Computed values

[r²SCAN] ZrAuZn11 (space group #12): Re(ε) at 633 nm = -0.54, absorptive part ε_2 of the complex permittivity for 633 nm light = 25
[r2SCAN+rVV10] Co (100) [Fm-3m]/Cu (100) [Fm-3m], fit 2: interfacial work of separation = 4.38 J/m2, minimum atom–atom distance between film and substrate = 2.53 Å, work function of Co minus that of Cu = -0.143 eV
[r2SCAN+rVV10] K2CaSnCl6 (space group P21/c): crystal density = 2.60 g/cc, energy above the convex hull of competing phases = 25 meV per atom, atomization energy per atom = 3.67 eV/atom
[r²SCAN] Rh5AuAl4 (space group P4/mmm): mean Bader effective charge Q_B of Rh = -1.65 e, mean Bader effective charge Q_B of Au = -0.21 e, mean Bader effective charge Q_B of Al = 2.11 e
[r²SCAN] IrZn (space group P-6m2): computed band gap = 0.00 eV
[r2SCAN+rVV10] C8H7ClFNO (space group #9): electron effective mass m* = 4.70 mₑ
[r2SCAN and r2SCAN+rVV10] WMo3Se2S6 (space group #187): static dielectric constant ε_0 = 12.0
[r2SCAN + SOC] LiTcO4·3H2O (space group #186), holes in the valence band (remark: The holes are so heavy that they may hop rather than move in bands, which the calculation assumes): Seebeck coefficient α for a doping density of 1e+18/cm³ at 300 K = 766 μV K⁻¹, Seebeck coefficient α for a doping density of 1e+19/cm³ at 300 K = 568 μV K⁻¹, Seebeck coefficient α for a doping density of 1e+20/cm³ at 300 K = 371 μV K⁻¹, Seebeck coefficient α for a doping density of 1e+21/cm³ at 300 K = 189 μV K⁻¹
[optB88-vdW] Ba2Ni3Ga (space group Pmm2) (remark: doubtful: it includes the strain energy of another functional's geometry): ΔH_f = -0.19 eV/atom
[HSE06] beta-Si3N4, O–C complex (ON–CN) (remark: shallow levels aren't counted): highest charge state in which the defect is stable = 2 e
[HSE06] Ta3Mo (space group P4/nmm), (100) surface, 9.7 Å film: near-Fermi-level density of states (DOS, window half-width ≈ 0.2 eV) = 0.856 states/eV per atom
[r²SCAN] Ba3Mg3Ag8 (space group Immm): unscreened free-electron (Drude) plasma energy = 3.68 eV, minimum unscreened plasma energy over polarizations = 3.14 eV, energy of the lowest-lying plasmon = 7.96 eV, Q_LSP (−ε′/ε″) at 633 nm = 0.96, total solar absorptance of an opaque surface = 29 %, visible light transmittance of a 10 nm film = 36 %
[r2SCAN+rVV10 with HSE06 band edges] monolayer HfS2 in contact with WSi2 (110) (remark: this method failed a lab check: a barrier's change between two contacts, against spectra): n-SBH = 0.30 eV, p-SBH = 1.753 eV
[r2SCAN+rVV10] Y3Bi2Te (space group Immm): elastic modulus c11 = 110 GPa, elastic modulus c12 = 16.8 GPa, elastic modulus c13 = 60.8 GPa, elastic modulus c22 = 158 GPa, elastic modulus c23 = 16.5 GPa, elastic modulus c33 = 109 GPa
[r2SCAN+rVV10] 74ZnO·14SiO2·12WO3 glass (remark: a learned potential made the glass): volumetric mass density = 5.51 g/cc
[r²SCAN] ReO3-type ScF3: elastic shear modulus = 43.9 GPa, Young's modulus = 115 GPa, Poisson's ratio ν = 0.31, crystal density = 2.59 g/cc, bulk modulus under hydrostatic loading = 98.6 GPa, Ranganathan–Ostoja-Starzewski anisotropy index = 5.4; vs experimental value: density 2.5 g/cm³, bulk modulus 60 GPa (powder, high-pressure diffraction in silicone oil)
[r2SCAN+rVV10] 72ZrO2·28ZnO glass (remark: a learned potential made the glass): volumetric mass density = 5.51 g/cc
[r2SCAN with HSE06 band edges] cubic ZnO2, F on the O site (FO) (remark: further charges may be stable): E_ZPL (electron capture, initial charge 0) = 3.26 eV, lattice relaxation energy for electron capture by the 0 charge state = 0.98 eV, mean phonon energy of the q → q − 1 electron-capture transition with q = 0 = 47 meV, lower limit on the Huang–Rhys factor for electron capture by a center of charge 0 = 21.1, classical electron capture barrier for charge state 0 = 1.32 eV, free-to-bound emission peak (radiative electron capture, initial q = 0) = 2.28 eV
[HSE06 + SOC] SrIrP (space group #198): intrinsic S at T = 300 K (DOS scattering model) = -6 μV K⁻¹, intrinsic S at T = 600 K (DOS scattering model) = -13 μV K⁻¹, intrinsic S at T = 900 K (DOS scattering model) = -19 μV K⁻¹
[MACE-MPA-0 (machine-learned potential)] Pd3PtSi2 (space group #122): G_VRH = 46.65 GPa, E_Hill = 126.8 GPa, maximum phonon frequency at Γ (simulation cell) = 361.4 cm-1, isotropic Poisson ratio (VRH) = 0.359, speed of sound (longitudinal, polycrystalline) = 4.593 km/s, v_t (polycrystal) = 2.151 km/s
[r²SCAN] NbFeSb (space group #216): ΔE_hull = 0.0 meV per atom, atomization energy per atom = 4.80 eV/atom, crystal density = 8.64 g/cc, SOC-corrected formation energy = -0.254 eV/atom
[r²SCAN] Mg2Ti5C3 (space group #166): D(E_F) = 0.48 per eV per atom
[WC] MgSnHfO4 (space group #74): computed minimum vertical band gap = 1.602 eV
[r²SCAN] PdCuPO (space group P4/nmm): average volume per atom = 15.4 A^3/atom
[r²SCAN] BaPtO3 (21-30) (space group #186), O termination above O, Ba and O, from the bulk band edges: surface EA = 2.53 eV
[PBEsol] MgY4Se7 (space group #8), +2% uniaxial strain along [010] (remark: doubtful): orientationally averaged electronic relative permittivity ε_r,∞ = 8.576, mean long-wavelength refractive index = 2.928
[r²SCAN] SrGeOSe2 (space group P212121): elastic modulus c44 = 22.9 GPa, elastic modulus c55 = 23.0 GPa, elastic modulus c66 = 16.4 GPa
[r²SCAN] Pd3Pt2 (space group I4/mmm) (remark: metallic, and in good metals electrons carry most of the heat): ratio of bulk modulus to shear modulus = 3.34, longitudinal speed of sound = 4.39 km/s, transverse wave speed c_T = 2.03 km/s, average sound speed v_avg = 2.29 km/s, Debye characteristic temperature = 276 K, minimum lattice thermal conductivity = 0.77 W/mK
[r²SCAN] HfO2 (space group Pca21), Sr on Hf's site next to Sr on Hf's site (remark: the host may rearrange around Sr_Hf–Sr_Hf(+2)): metastable transition level ε(2+/+) measured from the VBM = 0.07 eV
[r²SCAN] BaTe3O7 (011) (space group #14): E_vac − E_VBM = 5.75 eV
[PBEsol] MgHfZn (space group #129) (remark: without LO-TO splitting): highest optical phonon frequency at Γ = 258 cm-1
[r2SCAN + SOC] HfGeTe4 (space group #36) (remark: The undoped crystal's own electrons and holes change the coefficient by 10 μV/K or more up to 10¹⁸ per cm³ at 600 K and up to 10¹⁹ at 900 K, and the second set's often at heavier doping and lower temperature too. Those values hang on the gap, and on giving electrons and holes the same relaxation time. r2SCAN usually makes a gap too narrow. HSE06 gives these bands a gap of 0.64 eV): undoped a-axis Seebeck coefficient at 300 K = -212 μV K⁻¹, undoped a-axis Seebeck coefficient at 600 K = -147 μV K⁻¹, undoped a-axis Seebeck coefficient at 900 K = -61 μV K⁻¹, intrinsic Seebeck coefficient along the b axis at 300 K = -54 μV K⁻¹, intrinsic Seebeck coefficient along the b axis at 600 K = -3 μV K⁻¹, intrinsic Seebeck coefficient along the b axis at 900 K = 13 μV K⁻¹